crystal  symmetry  case  observed  functional  remark  result
orthorhombic VRuO5  #36  -  -  r²SCAN+U  -  largest atomic moment 1.04 μB; magnetisation 0.00 T; lead of parallel spins over the best other order -165.9 meV per magnetic atom
rutile GeO2  P42/mnm  (001) surface, 4.3 Å film  -  LDA  doubtful: it includes the strain energy of another functional's geometry  surface energy 2.8 J/m2
AlB2-type titanium diboride  -  at 1.5 gigapascals  TiB2 (P6/mmm) at ambient pressure: band gap = 0 eV (a metal, no gap)  PBEsol  -  calculated band gap 0.0 eV
monoclinic InNaS2  #12  -  -  PBEsol  -  shear modulus (Hill average) 30.92 GPa; Young's modulus (Hill average) 77.24 GPa; Poisson's ratio (Hill average) 0.249; longitudinal speed of sound in a polycrystal 4.783 km/s; transverse speed of sound in a polycrystal 2.765 km/s; elastic Debye temperature 332.6 K
trigonal WRuLiO6  #163  -  -  r2SCAN  -  net magnetic moment 0.0 μB/atom
rhombohedral yttrium orthoaluminate (YAlO3)  #167  -  -  PBE0@PBE  -  calculated band gap 7.8 eV
cubic Tl3Ag  #221  -  -  r2SCAN  -  calculated band gap 0.0 eV
cubic AlYF6  #225  -  -  PBE0  -  calculated band gap 10.3 eV
cubic LuLa3S4  #221  -  -  PBEsol  -  bulk modulus 94 GPa
semi-Heusler copper manganese antimonide  -  -  band gap = 0 eV (a metal, no gap)  r2SCAN  -  calculated band gap 0.0 eV
tetragonal MoTa  #123  superlattice with 3/3 periodicity  -  revPBE  -  density of states within about 0.4 eV of the Fermi level 0.654 states/eV per atom
NbCo2Si2  I4/mmm  -  -  PBE  -  calculated band gap 0.0 eV
orthorhombic GaCsSBr2  #33  -  -  PBEsol  -  calculated least direct gap 3.24 eV
Th2Al  I4/mcm  (112) surface  -  PBE  -  work function 3.3 eV
tetragonal sodium tetrafluoroborate (NaBF4)  #121  -  -  r2SCAN  -  calculated least direct gap 9.57 eV
BaSi  Cmcm  -  -  PBEsol  -  calculated band gap 0.0 eV
B1 zinc oxide  -  -  bulk modulus = 191 GPa (powder, 300 K, X-ray P-V-T Birch-Murnaghan fit)  PBEsol  -  bulk modulus 188 GPa
Mg6Ni16Si7  Fm-3m  -  -  a learned potential, quasi-harmonic to first order, on a structure that the potential relaxed and DFT didn't  -  mean linear thermal expansion at 300 K by a learned potential 11.2 10⁻⁶/K; mean linear thermal expansion from 300 to 1000 K by a learned potential 12.2 10⁻⁶/K; mean Grüneisen parameter at 300 K by a learned potential 1.68; thermal pressure coefficient at 300 K by a learned potential 5.06 MPa/K; thermal expansion along a at 300 K by a learned potential 11.2 10⁻⁶/K; thermal expansion along b at 300 K by a learned potential 11.2 10⁻⁶/K
Ta8W3Re5S2  P4mm  -  -  r²SCAN+rVV10  -  formation energy -0.5 eV/atom
HfO2  P42/nmc  +0.5% biaxial strain in the (001) plane  unstrained HfO2 (phase not stated): electronic permittivity = 4 (from refractive index squared)  PBEsol  -  mean electronic relative permittivity 5.138
YSbO4  P2/c  temperature: 300, grain: 20  -  Boltzmann equation in PET-MAD, on a structure that the potential relaxed and DFT didn't  -  share of the lattice thermal conductivity that is tunnelling between modes at 300 K by the Boltzmann equation in a learned potential 4 %; share of the heat-carrying phonons' scattering that is by four-phonon collisions at 300 K by the Boltzmann equation in a learned potential 7 %; free path beyond which half of the heat is carried at 300 K by the Boltzmann equation in a learned potential 17.5 nm; mean lattice thermal conductivity in grains of 20 nm at 300 K by the Boltzmann equation in a learned potential 3.63 W/(m K)
zincblende indium phosphide  #216  uniaxial strain ∥ [110]: -2.4%  unstrained InP (F-43m): hole mass = 0.6 m_e (298 K, density-of-states)  PBE  -  hole mass (harmonic mean over directions) 0.092 m_e; energy relative to the unstrained cell 4.196 meV/atom; uniaxial stress, positive in tension -2.106 GPa
tetragonal PdMnK2Cl6  #83  -  -  r²SCAN+U  -  calculated least direct gap 1.27 eV
half-Heusler BiNiY  -  -  -  r²SCAN+rVV10  -  density 8.95 g/cm³; energy above competing phases -6 meV/atom; cohesive energy 4.70 eV/atom
L12 Rh3Ta  -  -  -  PBE  -  shear modulus 154.5 GPa; Young's modulus 388 GPa
cubic CrBaCsF6  #216  -  -  r²SCAN+U  the magnetic order is undecided  largest atomic moment 2.39 μB; magnetisation 0.23 T; lead of parallel spins over the best other order 0.0 meV per magnetic atom
tetragonal Sn2CuPtLa  #129  -  -  r2SCAN  -  density 9.51 g/cm³; cohesive energy 4.68 eV/atom; states at Fermi level 0.43 per eV per atom
monoclinic Cu3O2H2F4  #14  -  -  r2SCAN  -  largest atomic moment 0.71 μB; magnetisation 0.00 T; lead of parallel spins over the best other order -21 meV per magnetic atom
CuAu-I ordered InGaAs2  P-4m2  -  -  PBEsol  -  density 5.465 g/cm³; mean distance to the nearest neighbour 2.514 Å; lattice constant a 4.148 Å; lattice constant c 5.904 Å; mean distance from the As site to its 4 nearest neighbours 2.547 Å
MgCdCr4O8  F-43m  -  -  r²SCAN+U  -  formation energy -2.4 eV/atom
monoclinic FeCoHTeO6  #7  -  -  r²SCAN+U  -  volume 10 Å³/atom
monoclinic SnFe2MnCo2O8  #12  -  -  r²SCAN+U  -  net magnetic moment 0.6 μB/atom